DFT results

- ordered PbSe<sub>0.5</sub>Te<sub>0.5</sub> in No. 187: HISS+SOC calculated energy band gap 0.19 eV [experiment: PbSe0.5Te0.5 (alloy, Fm-3m): band gap 0.3 eV (300 K, optical gap)]
- CaF<sub>5</sub>In in No. 15, Sn<sub>In</sub> center, in the growth that favours it most: r2SCAN with HSE06 band edges defect formation energy ΔH<sub>D</sub>,q (q = +1, E<sub>F</sub> = E<sub>V</sub>) -4.59 eV, defect formation energy ΔH<sub>D</sub>,q (q = 0, E<sub>F</sub> = E<sub>V</sub>) 1.34 eV, defect formation energy ΔH<sub>D</sub>,q (q = -1, E<sub>F</sub> = E<sub>V</sub>) 6.66 eV
- Co<sub>4</sub>HfPd in No. 216: r2SCAN meta-GGA ΔE<sub>f</sub> -0.24 eV per atom
- Mg<sub>3</sub>SSe<sub>2</sub> in No. 71, holes in the valence band: r2SCAN + SOC absolute Seebeck coefficient S(T = 300 K) at doping level N = 1e+18 cm⁻³ 550 μV K⁻¹, absolute Seebeck coefficient S(T = 300 K) at doping level N = 1e+19 cm⁻³ 356 μV K⁻¹, absolute Seebeck coefficient S(T = 300 K) at doping level N = 1e+20 cm⁻³ 185 μV K⁻¹, absolute Seebeck coefficient S(T = 300 K) at doping level N = 1e+21 cm⁻³ 61 μV K⁻¹
- Sr<sub>2</sub>Zn<sub>3</sub> in No. 71: r2SCAN meta-GGA average volume per atom 26.4 A^3/atom
- 1:2 ordered perovskite barium zinc tantalum oxide: r2SCAN meta-GGA mean on-site interatomic force constant (IFC) for Ba 113 N/m, mean on-site interatomic force constant (IFC) for Zn 106 N/m, mean on-site interatomic force constant (IFC) for Ta 503 N/m, mean on-site interatomic force constant (IFC) for O 182 N/m
- Bi<sub>2</sub>Li<sub>8</sub>O<sub>10</sub>Pd in No. 12, (2 0 -5) surface plane, Bi2Li8O10Pd termination above Bi2Li8O10Pd, from the bulk band edges: HSE06 hybrid DFT E<sub>vac</sub> − E<sub>CBM</sub> 3.71 eV
- Al<sub>4</sub>Ba<sub>6</sub>O<sub>15</sub>Sc<sub>2</sub> in No. 13, N<sub>O</sub> center, site 2e at 0 0.72 0.25, in the growth that favours it most: r2SCAN with HSE06 band edges (remark: further charges may be stable) E<sub>form</sub> (E<sub>F</sub> at midgap) 1.67 eV
- Ag<sub>2</sub>AlMg<sub>4</sub> in No. 166: r2SCAN meta-GGA volume-specific absorption cross-section σ<sub>abs</sub>/V of a small sphere in H₂O (400–700 nm) 10 μm²/μm³, volume-specific absorption cross-section σ<sub>abs</sub>/V of a small sphere in H₂O (700–1350 nm) 3.9 μm²/μm³
- Ge<sub>3</sub>RhSr in No. 107: r2SCAN meta-GGA real part of the dielectric function at 633 nm -7.7, imaginary part of the dielectric function at 633 nm 11
- Ba<sub>2</sub>O<sub>5</sub>Tl<sub>2</sub> in No. 46: r2SCAN meta-GGA ΔE<sub>f</sub> -1.81 eV per atom
- CrSSe<sub>3</sub>TiZn in No. 129: r2SCAN+rVV10 average volume per atom 19.8 A^3/atom
- Br<sub>8</sub>Cl<sub>8</sub>Ga<sub>7</sub>Tl in No. 1: rev-vdW-DF2 net spin moment 0.00 μB/atom
- Mg<sub>5</sub>P<sub>4</sub>Sr in No. 164, neutral Sr<sub>i</sub> center, 40-atom cell: r2SCAN meta-GGA largest atomic shift in the host crystal 0.775 angstrom
- CuHfTi<sub>4</sub> in No. 123: r2SCAN meta-GGA NN Ti–Cu separation 2.69 angstrom, nearest-neighbour Ti–Ti distance 2.84 angstrom, nearest-neighbour Hf–Hf distance 2.94 angstrom
- PbSn0.25Ti0.75O3/K0.5Ag0.5Ta0.5Sb0.5O3 on SrTiO3(001): a dielectric-dependent hybrid + SOC (remark: this method failed a lab check: barrier for electrons) electron barrier from PbSn<sub>0.25</sub>Ti<sub>0.75</sub>O<sub>3</sub> into K<sub>0.5</sub>Ag<sub>0.5</sub>Ta<sub>0.5</sub>Sb<sub>0.5</sub>O<sub>3</sub> 1.066 eV
- O<sub>6</sub>PaPbW in No. 163: r2SCAN shifted to the HSE06 gap calculated offset of the absorption onset above the band gap 0.12 eV, photon energy at which the direct absorption coefficient reaches 10 μm⁻¹ 1.45 eV, α<sub>direct</sub> at λ = 589 nm 0.37 per μm, ideal PCE at 0.5 μm absorber thickness (direct transitions only) 25.6 %
- P<sub>2</sub>Te<sub>5</sub> in No. 43: r2SCAN meta-GGA (remark: doubtful: it relaxed to a cell whose proportions differ from the given one's by over 8%) average volume per atom 43.2 A^3/atom
- AgCl<sub>6</sub>LiPb<sub>2</sub> in No. 146: MACE-MPA-0 (machine-learned potential) frequency of the lowest Γ-point optical mode (negative values denote imaginary frequencies) 36.05 cm⁻¹
- α-mercury(II) sulfide, Li<sub>Hg</sub> center, in the growth that favours it most: r2SCAN+rVV10 with HSE06 band edges (remark: further charges may be stable) defect formation energy ΔH<sub>D</sub>,q (q = +3, E<sub>F</sub> = E<sub>V</sub>) 1.15 eV, defect formation energy ΔH<sub>D</sub>,q (q = +1, E<sub>F</sub> = E<sub>V</sub>) 0.75 eV, defect formation energy ΔH<sub>D</sub>,q (q = 0, E<sub>F</sub> = E<sub>V</sub>) 1.15 eV, defect formation energy ΔH<sub>D</sub>,q (q = -1, E<sub>F</sub> = E<sub>V</sub>) 1.56 eV
- C<sub>2</sub>H<sub>20</sub>CuLi<sub>2</sub>N<sub>6</sub>O<sub>22</sub>P<sub>6</sub> in No. 2: r2SCAN+rVV10 shifted to the HSE06 gap refractive index in the long-wavelength limit 1.51, clamped-ion dielectric permittivity ε(∞) 2.29, index of refraction at 589 nm 1.52, static electronic birefringence 0.071, birefringence at a wavelength of 589 nm 0.074, ν<sub>d</sub> 86
- Tl2Ag2PdO6 in C2/m: r2SCAN meta-GGA thallium electric field gradient (V<sub>zz</sub>) 24.3 ×10²¹ V/m², η<sub>Q</sub>(Tl) 0.43, silver electric field gradient (V<sub>zz</sub>) -18.1 ×10²¹ V/m², η<sub>Q</sub>(Ag) 0.22
- Li4MnFe3(BO3)4 in P1: r2SCAN+U electron DOS effective mass 0.98 m_e, N<sub>c</sub> at 300 K 2.5e+19 cm⁻³, energy distance to the next-lowest conduction band with the same spin orientation 0.08 eV, hole density-of-states effective mass 21 m_e, N<sub>v</sub> at 300 K 2.4e+21 cm⁻³, separation of the two highest valence bands in the VBM spin channel 0.21 eV
- Sr2MnOS3 in P1: r2SCAN meta-GGA maximum magnetic moment on an individual atom 4.15 μ_B, J<sub>s</sub> 0.00 T, lowest energy among non-FM spin configurations, referenced to FM -60 meV per magnetic atom
- Al<sub>2</sub>PdPt<sub>2</sub> in No. 127: r2SCAN meta-GGA volume-specific absorption cross-section σ<sub>abs</sub>/V of a small sphere in H₂O (400–700 nm) 21 μm²/μm³, volume-specific absorption cross-section σ<sub>abs</sub>/V of a small sphere in H₂O (700–1350 nm) 5.6 μm²/μm³
- amorphous Si78Al22 oxynitride with 64% N: r2SCAN+rVV10 (remark: a learned potential made the glass) density 2.891 g/cc, E-modulus 188.837 GPa, mean cationic coordination number ⟨CN⟩ 4.057, average bond length 1.744 angstrom, per-atom formation energy -1.717 eV per atom
- ScCd₂NaCl₈ in P2/m: r2SCAN+rVV10 NN Sc–Cl separation 2.47 angstrom, NN Cd–Cl separation 2.56 angstrom, NN Na–Cl separation 2.66 angstrom
- Ge<sub>2</sub>La<sub>2</sub>Se in No. 166, at 4 GPa: DFT (PBEsol) frequency of the lowest Γ-point optical mode (negative values denote imaginary frequencies) 105.8 cm⁻¹
- B<sub>2</sub>Co<sub>2</sub>Hf in No. 139: r2SCAN meta-GGA ε<sub>2</sub> at 3 eV excluding the intraband (Drude) term 9.8, ε<sub>2</sub> at 5 eV excluding the intraband (Drude) term 9.6
- PuAgNaCl₆ in P-31c: HSE06 hybrid DFT calculated smallest direct gap 2.04 eV
- AgCl<sub>4</sub>K<sub>2</sub> in No. 123: r2SCAN+rVV10 net spin moment 0.00 μB/atom
- Ag<sub>3</sub>Ga<sub>4</sub>O<sub>8</sub> in No. 166, (10-14) surface plane: r2SCAN meta-GGA surface energy 0.96 J/m²